DFT results

Compound & Space group & Functional & Remark & Bulk modulus B$_{0}$ [GPa] & measured \\
\hline
Cd$_{3}$Zn$_{3}$S$_{2}$Se$_{4}$ & Pm & PET-MAD-S 1.6 (machine-learned potential) & - & 57 & - \\
TiV$_{2}$Sb & P4$_{2}$/mmc & DFT (PBEsol) & - & 166 & - \\
TaNbN & P4/nmm & r2SCAN meta-GGA & - & 269 & - \\
C16H40CuN14 & I4/m & r2SCAN+rVV10 & - & 12 & - \\
AlSnO$_{3}$ & P-31m & r2SCAN meta-GGA & - & 117 & - \\
AlGe2Si2As & P3m1 & r2SCAN+rVV10 & - & 82 & - \\
TaPt$_{6}$Cu & P4/mmm & r2SCAN meta-GGA & - & 259 & - \\
Ta$_{2}$OsIr$_{2}$NiZn$_{2}$ & P-4m2 & PET-OMat-S (machine-learned potential) & doubtful: it relaxed to a cell whose proportions differ from the given one's by over 8% & 228 & - \\
LaZnGaAl$_{2}$ & Imm2 & DFT (PBEsol) & - & 77 & - \\
Y$_{6}$P$_{3}$SeS$_{2}$ & C2/m & r2SCAN meta-GGA & - & 90 & - \\
NiAs-type BeTe & P63/mmc & r2SCAN meta-GGA & - & 69 & BeTe (zinc blende (B3), F-43m): bulk modulus 66.8 GPa (powder, 300 K) \\
Ba$_{2}$PtSi & R3m & r2SCAN+rVV10 & - & 19 & - \\